Simulation summary

crystal, space group, system, theory, remark, result, experimental value
orthorhombic LiCaAg, Pnma, -, DFT-PBEsol, -, magnetization M 0.00 μ_B/atom, -
orthorhombic ordered Hf0.5Zr0.25Ti0.25NBr, Fmm2, "two-dimensional structure, 1 layer", PBE+D3(BJ), -, cleavage energy Ecl 0.26 J/m2, -
HfTiNb2O8, Cm, -, DFT-PBEsol, doubtful, density of states N(E) averaged over approximately EF ± 0.4 eV 0.201 states/eV per atom, -
hexagonal BaPd3Zn2, P6/mmm, -, DFT-r2SCAN, -, ρ(300 K) for 8 nm × 8 nm wire from r2SCAN 10.4 μΩ cm, -
rhombohedral MgMo2O7 (magnesium dimolybdate), R-3, -, r²SCAN+U, -, theoretical density 2.86 g/cm^3; decomposition energy ΔEd (compound minus competing phases) 16 meV/atom, -
HgI2, P-3m1, -, r²SCAN+rVV10, -, "electron DOS mass 1.66 mₑ; minimum directional electron effective mass 0.42 mₑ; effective electron mass mn* in the direction of largest mass 0.65 mₑ; energy of the next band above the CBM at the same k-point, relative to the CBM 3.80 eV; density of states effective mass of holes mdh 3.31 mₑ; mh* along the lightest direction 0.59 mₑ", "HgI2 (phase not stated): electron mass 0.36 m_e (in the basal plane, polaron mass, at 5 K or lower, cyclotron resonance), hole mass 1.025 m_e (in the basal plane, polaron mass, at 5 K or lower, cyclotron resonance)"
tetragonal ThOs2Si2, I4/mmm, -, DFT-r2SCAN, -, electrical resistivity at 300 K 22.5 μΩ cm, -
rhombohedral Lu3Y(BO3)4, R3m, -, DFT-r2SCAN, -, volume per atom 10.7 Å³ per atom, -
tetragonal Li2CN2 (dilithium cyanamide), I4/mmm, -, DFT-PBEsol, -, me* 0.74 mₑ, -
rutile TiO2, P42/mnm, -, DFT-PBE, -, average high-frequency dielectric constant 7.924; long-wavelength index of refraction (isotropic average) 2.815, "electronic permittivity 6.34 (average over crystal directions), refractive index 2.9 (rutile, larger of the two principal indices)"
cubic BaGe2S5, Fd-3m, -, r²SCAN+rVV10, -, computed Kane energy parameter of the lowest vertical band-to-band transition 0.00 eV, -
antifluorite disodium telluride, -, "+1.6% uniaxial strain along [110], other dimensions held", DFT-PBE, -, "E_strain 1.165 meV/atom; uniaxial stress (+ tensile, − compressive) 0.537 GPa", -
orthorhombic YSBr, Pmmn, -, "r²SCAN, averaged at 300 K", -, avg. mh* 0.65 mₑ, -
Mg3InAs3, C2221, -, DFT-r2SCAN, -, magnetization M 0.00 μ_B/atom, -
cubic Li3Sb (trilithium antimonide), Fm-3m, +3.6% shear strain between [001] and [110], CHGNet 0.3.0 (machine-learned potential), -, E_strain 1.044 meV/atom; shear stress τ 0.567 GPa, -
monoclinic TiSnS4, P2/m, "two-dimensional structure, 1 layer", PBE+D3(BJ), -, cleavage energy Ecl 0.40 J/m2, -
tetragonal Cr2As, P4/nmm, -, DFT-PBE, -, max. atomic moment 1.84 μ_B; μ0M 0.00 T; Fermi-level spin polarization magnitude 0.0 %, "ordered moment 0.4 μB (Cu2Sb type, for Cr, M(I) site)"
α-Ta2C, P-3m1, at 3 GPa, DFT-PBE, -, volume per atom 13.8 Å³ per atom, "Ta2C (P-3m1) at ambient pressure: volume 13.77 Å³/atom (293 K, diffraction)"
LiO3Br, R3m, -, DFT-HSE06, -, computed minimum direct band gap 5.506 eV, -
LiThCd2, Fm-3m, -, DFT-PBEsol, -, volume per atom 23.6 Å³ per atom, -
A15 Mo3Re, -, -, DFT-PBE, -, theoretical density 12.51 g/cm^3; decomposition energy ΔEd (compound minus competing phases) 9 meV/atom; cohesive energy (E_coh) 6.69 eV atom⁻¹; density of states at the Fermi energy 0.79 per eV per atom, -
tetragonal BaClI, P4/nmm, -, DFT-PBEsol, -, bulk modulus B0 29 GPa, -
B1 zirconium(III) nitride, -, -, DFT-PBEsol, -, theoretical density 7.410 g/cm^3; average nearest-neighbor distance 2.276 Å; a 4.552 Å; ⟨d⟩ from the Zr site to its 6 NNs 2.276 Å, "density 7.09 g/cm³ (cubic, 298 K), a = 4.578 Å (fcc)"
trigonal CaZn2P2, P-3m1, -, r²SCAN+rVV10, -, theoretical density 4.11 g/cm^3; cohesive energy (E_coh) 3.38 eV atom⁻¹, -